Computed values

| Formula | Symmetry | Case | Functional | Remark | Result | observed |
|---|---|---|---|---|---|---|
| Ta3 V2 W3 | Immm, orthorhombic | - | r2SCAN | - | resistivity × MFP, worst axis 13.5 ×10⁻¹⁶ Ω m² | - |
| Te | P3121 | at 2 GPa | LDA | - | softest optical mode frequency at q = 0 (negative if unstable) 78.00 cm-1 | - |
| B2 ScRu | Pm-3m | - | vdW-DF2 | - | formation enthalpy -0.67 eV/atom | formation enthalpy = -89 kJ/mol, or -0.4612 eV/atom (powder, direct synthesis calorimetry) |
| Cd1 Mg1 O6 Zn4 | P3, trigonal | - | PBEsol | - | CBM effective mass 0.16 m0 | - |
| Co1 Ir3 Si4 Zr2 | P-4m2, tetragonal | - | r2SCAN | - | resistivity × MFP, worst axis 24.9 ×10⁻¹⁶ Ω m² | - |
| Mo2 O16 Th7 | I4/mmm, tetragonal | - | r2SCAN | - | cell volume per atom 14.5 Å³/atom | - |
| TaNi6Sn | P4/mmm | - | PET-OMat-S (machine-learned potential) | - | softest optical mode frequency at q = 0 (negative if unstable) 111.3 cm-1 | - |
| cordierite (Mg2Al4Si5O18) | - | H_i center, defect formation energy minimized over growth conditions | r²SCAN with HSE06 band edges | - | formation energy (EF = Eg/2) 1.46 eV | - |
| CuAu3I4 | P-43m | - | rSCAN | - | cell volume per atom 32.0 Å³/atom | - |
| melilite-type La2Be2GeO7 | - | - | r2SCAN | - | frequency ω of the strongest infrared-active mode 528 cm-1; IIR of the strongest band 1557 km/mol; total integrated IR intensity 9665 km/mol; highest polar LO phonon frequency 992 cm-1 | - |
| RbNiPS4 | I4/mcm | - | r²SCAN+rVV10 shifted to the HSE06 gap | - | ordinary index no at 589 nm (E ⊥ c) 1.92; nc(589 nm) 2.33 | - |
| orthorhombic strontium hafnate | Pnma, orthorhombic | Va_Sr center, defect formation energy minimized over growth conditions | r²SCAN with HSE06 band edges | - | formation energy (EF = Eg/2) -0.04 eV | - |
| Ca1 Cd2 Cs2 S4 | C2/m, monoclinic | - | HSE06 | - | formation enthalpy -1.30 eV/atom | - |
| WRuIr6 | P4/mmm | - | r2SCAN | - | unscreened intraband plasma energy 6.53 eV; minimum principal-axis bare plasma energy ħω_p,min 6.25 eV; −ε′/ε″ (633 nm) 0.18; solar-weighted absorptance of an optically thick sample 27 %; visible light transmission (VLT) through a 10 nm film 10 %; energy width ΔE of the hyperbolic window 0.00 eV | - |
| Ir2S3 | Pbcn | interstitial S, in the growth that favours it most | r²SCAN with HSE06 band edges | - | energy of formation for net charge +2 with the electron chemical potential at the VBM 4.57 eV; energy of formation for net charge +1 with the electron chemical potential at the VBM 5.13 eV; energy of formation for net charge 0 with the electron chemical potential at the VBM 5.75 eV; energy of formation for net charge -1 with the electron chemical potential at the VBM 7.60 eV; energy of formation for net charge -2 with the electron chemical potential at the VBM 9.66 eV | - |
| As2 Ni4 Sc1 | P42/mnm, tetragonal | - | r2SCAN | - | formation enthalpy -0.61 eV/atom | - |
| Ge4 Ir3 La2 Mg1 | P-4m2, tetragonal | - | r2SCAN | - | bulk modulus B 130 GPa | - |
| YSc4O | Cmcm | (021) surface | r2SCAN | - | surface energy σ 1.14 J/m^2 | - |
| B3 Ta1 V1 | Cmcm, orthorhombic | Va_V⁰ center, V-rich conditions | r2SCAN | - | energy of formation 3.58 eV | - |
| Al1 C3 Nb2 Ti1 | R3m, rhombohedral | - | r2SCAN | - | formation enthalpy -0.45 eV/atom | - |
| Ba1 Cu6 P4 | I4/mmm, tetragonal | - | r2SCAN | - | imaginary dielectric function ε2 (interband only) at 0.5 eV 58; imaginary dielectric function ε2 (interband only) at 0.75 eV 35; imaginary dielectric function ε2 (interband only) at 1 eV 31; imaginary dielectric function ε2 (interband only) at 1.25 eV 17; imaginary dielectric function ε2 (interband only) at 1.5 eV 9.4; imaginary dielectric function ε2 (interband only) at 2 eV 1.4 | - |
| B4 Co4 Ta1 Y1 | P4/mmm, tetragonal | - | r2SCAN | - | cell volume per atom 10.6 Å³/atom | - |
| Al3 Ca1 Fe2 | P4/mmm, tetragonal | applied [110]–[001] shear of +3.38% | PBEsol | doubtful: it relaxed to a cell whose proportions differ from the given one's by over 8% | softest optical mode frequency at q = 0 (negative if unstable) 137.6 cm-1 | - |
| Y4ON3 | Pm-3m | - | r2SCAN | - | magnetic moment per atom 0.00 μB per atom | - |
| K2UO4 (potassium uranate) | I4/mmm, tetragonal | O_i center, defect formation energy minimized over growth conditions | r²SCAN with HSE06 band edges | further charges may be stable | energy of formation for net charge 0 with the electron chemical potential at the VBM 1.70 eV; energy of formation for net charge -1 with the electron chemical potential at the VBM 5.20 eV; energy of formation for net charge -2 with the electron chemical potential at the VBM 7.64 eV | - |
| Na6ZnS4 | P63mc | - | r²SCAN shifted to the HSE06 gap | - | long-wavelength refractive index 1.94; electronic contribution to the dielectric constant 3.74; n(589 nm) 2.01; optical birefringence (λ → ∞) 0.012; double refraction for 589 nm light 0.013; Vd 16 | - |
| MgBe2Te3 | Cc | electrons | HSE06 + SOC | - | maximum PF/τ at room temperature 7.0 ×10¹⁰ W/(m K² s); maximum PF/τ at 600 K 22 ×10¹⁰ W/(m K² s); maximum PF/τ at 900 K 39 ×10¹⁰ W/(m K² s) | - |
| Fe5 Hf4 Sc1 | P4/mmm, tetragonal | - | r2SCAN | - | density of electronic states at εF 0.22 per eV per atom | - |
| chalcopyrite CuAlTe2(001) on tetragonal CdZnTe2(001) [zincblende (100)] | - | - | r²SCAN+rVV10 with HSE06 band edges | not checked against measurements | barrier height for holes going from CuAlTe2 to CdZnTe2 0.29 eV; barrier height for electrons going from CdZnTe2 to CuAlTe2 0.87 eV | - |
| Sn (tin) | C2/m, monoclinic | - | PBEsol | metallic, and in good metals electrons carry most of the heat; the lattice part leaves out scattering by electrons, so may be too high | softest optical mode frequency at q = 0 (negative if unstable) 19.94 cm-1; mean κ_lat (T = 300 K) 4.840 W/m·K; average lattice thermal conductivity of the isotopically pure crystal at room temperature 4.944 W/m·K | Sn (β (white tin), I41/amd): thermal conductivity = 0.64 W/(cm K) |
| Cs1 Dy1 Se3 Zn1 | Cmcm, orthorhombic | evaluated at temperature T = 600 K | r²SCAN+rVV10 | - | phonon frequency below which 50% of the heat is carried for a grain size of 100 nm 43 cm-1; phonon frequency below which 90% of the heat is carried for a grain size of 100 nm 134 cm-1 | - |
| B1 Co1 Ga1 | I4/mmm, tetragonal | - | r2SCAN | - | magnetic moment per atom 0.00 μB per atom | - |